First-principles data

| formula | symmetry | case | theory | remark | formation energy from the elements [eV/atom] | observed |
|---|---|---|---|---|---|---|
| Fe4CoAl2 intermetallic | R-3m, rhombohedral | - | r2SCAN | - | -0.21 | - |
| aluminum iodide | P21/c, monoclinic | - | r2SCAN0 | - | -0.85 | formation enthalpy -313.8 kJ/mol (298.15 K, evaluated thermochemical table) |
| Mg2Cu3Sb | P-3m1 | - | HSE06 | - | -0.06 | - |
| HfTe2Se | Pm, monoclinic | - | rVV10 | - | -0.67 | - |
| BaTiO3 | P21/m | - | SCAN | doubtful: it includes the strain energy of another functional's geometry | -3.40 | BaTiO3 (P4mm): formation enthalpy -1659.8 kJ/mol, or -3.4405 eV/atom (298 K) |
| HfNbTe4 | P-3m1 | - | optB86b-vdW | - | -0.60 | - |
| lanthanum oxytelluride | I4/mmm, tetragonal | - | r2SCAN | - | -3.30 | - |
| Cu2FeRh3O7 (copper iron rhodium oxide) | P-1, triclinic | - | r2SCAN+U | - | -0.99 | - |
| CsYSe2 (cesium yttrium selenide) | R3m, rhombohedral | - | SCAN | doubtful: it includes the strain energy of another functional's geometry | -1.99 | - |
| NaSb (sodium antimonide) | P21/c, monoclinic | - | HSE06 | - | -0.39 | formation enthalpy -66.2 kJ/mol (at 298 K) |
| Sc3CuZn intermetallic | Cmcm, orthorhombic | - | r2SCAN | - | -0.24 | - |
| Hf0.25Zr0.75Se3 | P21/m, monoclinic | random substitutional alloy | r2SCAN+rVV10 | - | -1.23 | - |
| YRh2In | Fm-3m | - | r2SCAN | - | -0.81 | - |
| Na4WO5 (sodium tungsten oxide) | P-1, triclinic | - | r2SCAN | - | -2.17 | - |
| Ti3GeC2 | P63/mmc | - | r2SCAN | - | -0.95 | - |
| TiRh4Zn2Mg | P4/mmm | - | MS-PBEl | doubtful: it includes the strain energy of another functional's geometry | -0.65 | - |
| FeCoAl2 intermetallic | I41/amd, tetragonal | - | BEEF-vdW | doubtful: it includes the strain energy of another functional's geometry | -0.47 | - |
| HfPd2Cu intermetallic | Pmmn, orthorhombic | - | PBEsol | - | -0.64 | - |
| CdZn5S4Se2 | P3m1 | - | PBEsol | - | -0.72 | - |
| Pt4I5Br3 | P1, triclinic | - | r2SCAN+SOC | doubtful: it includes the strain energy of another functional's geometry | -0.35 | - |
| Nb4C5 (niobium carbide) | I4/m, tetragonal | - | PBEsol | - | -0.07 | - |
| CaYAuS3 (calcium yttrium gold sulfide) | Cmcm, orthorhombic | - | r2SCAN | - | -1.71 | - |
| Li4PbP2 (lithium lead phosphide) | R-3m, rhombohedral | - | r2SCAN | - | -0.47 | - |
| Y2MnCoSi2 (yttrium manganese cobalt silicide) | P-4m2, tetragonal | - | r2SCAN | - | -0.66 | - |